Calculated properties

[r2SCAN] MnBiS2Cl in Pnma, No. 62: electron mass (along b) = 0.27 m_e, electron mass (along a) = 1.2 m_e, electron mass (along c) = 1.7 m_e
[r2SCAN] Pd3LaS4 in Pm-3n, No. 223: plasma frequency = 2.37 eV, rms Fermi velocity = 2.91 ×10⁵ m/s, resistivity times mean free path = 29.6 ×10⁻¹⁶ Ω m²
[HISS] BaTaRhO6 in P312, Cl substituting for O, 16.7% Cl (remark: doubtful): computed widest gap near the Fermi level = 2.770 eV
[r²SCAN with HSE06 band edges] c-diindium trioxide, V_In, Wyckoff 24d, x = 0.28, y = 0, z = 0.25, optimal growth conditions for forming this defect (remark: further charges may be stable): formation energy with Fermi level in mid gap = 5.68 eV
[r2SCAN] Sr3Al2O6 in I4/mmm, at 600 K: lattice thermal conductivity = 4.6 W/(m K), isotopically pure lattice thermal conductivity = 4.6 W/(m K), lattice thermal conductivity in 100 nm grains = 3.9 W/(m K), lattice thermal diffusivity = 1.5 mm²/s, isochoric heat capacity = 3.00 MJ/(m³ K), heat capacity weighted anharmonic linewidth percent of frequency = 4.1
[r2SCAN] AlZn2O2N in Cmc21, No. 36: formation energy = -1.7 eV per atom
[MACE-MPA-0 (machine-learned potential)] fluorite-type platinum dialuminide in Fm-3m, No. 225: formation energy = -0.9 eV per atom [observed: formation enthalpy -252 kJ/mol (quoted from the de Boer and Pretorius compilations)]
[r²SCAN+rVV10] HgCa3O4 in Pmmn, No. 59: volume = 16 Å³ per atom
[r²SCAN+U shifted to the HSE06 gap] VLi2F4 in Imma, No. 74: onset of direct absorption at 1 per μm = 5.72 eV, computed onset above band gap = 1.25 eV, onset of direct absorption at 10 per μm = 5.85 eV, direct absorption at 589 nm = 0.00 per μm, efficiency of an ideal solar cell 0.5 μm thick by direct absorption = 0.0 %
[r²SCAN+rVV10] lanthanum diselenide in P4/nmm, No. 129: absorption of a small sphere in water (400 to 700 nm) = 19 μm²/μm³, absorption of a small sphere in water (700 to 1350 nm) = 10 μm²/μm³
[r2SCAN] Co3Mn in P-6m2, No. 187: net magnetic moment = 2.2 μB per atom [observed: Co0.75Mn0.25 (alloy, Fm-3m): saturation moment per atom 0.5 μB (magnetisation)]
[r2SCAN] Pr3Si6N11 in P4bm, No. 100: refractive indices for light polarised (across c) = 2.285, refractive indices for light polarised (along c) = 2.210